Computed values

vacancy-ordered double perovskite Rb2SnCl6 (Fm-3m) by HSEsol -> calculated band gap 3.97 eV; vs measured: optical gap = 4.42 eV (powder, diffuse reflectance)
CaBe4CN2 (P4/mmm) by HSE06 -> calculated band gap 2.22 eV
Li5CdGeBi (R3m) by HSE06 -> calculated band gap 0.22 eV
LiNbO6Sc2 (R3) by HSE06 -> calculated band gap 5.62 eV
BaO6SrWZn (F-43m) by HSE06 -> calculated band gap 4.52 eV; vs measured: BaO6SrWZn (Fm-3m): band gap = 3.5 eV (powder, 295 K, diffuse reflectance)
CrNbO6V (P4_2nm) by PBE+U -> calculated band gap 1.04 eV
CrKSe2 (R-3m) by r²SCAN+rVV10 -> calculated band gap 1.24 eV
BaCuS3Y (Cmcm) by r2SCAN -> calculated band gap 1.41 eV
C4ScV4 (I4/m) by PBEsol -> calculated band gap 0.00 eV
CsPo2Tl (I4/mcm) by HSE06 with spin-orbit coupling -> calculated band gap 0.00 eV
Mg2P2Se6 (R-3) by HSE06 -> calculated band gap 3.01 eV
Li3PS4 (R3c) by r2SCAN -> calculated band gap 2.52 eV
As4Hg3O12 (P-31m) by G0W0 with spin-orbit coupling -> calculated band gap 3.13 eV
YbMgBi2 (P4/nmm) by r2SCAN -> calculated band gap 0.00 eV
cubic BAs (F-43m), +0.8% uniaxial strain along [001] by GW (G₀W₀@PBE) -> calculated band gap 1.70 eV; vs measured: unstrained BAs (zincblende, F-43m): band gap = 1.82 eV
Ta3Ti (Fm-3m), (110) surface, 4.7-Å-thick slab by PBE -> calculated band gap 0.00 eV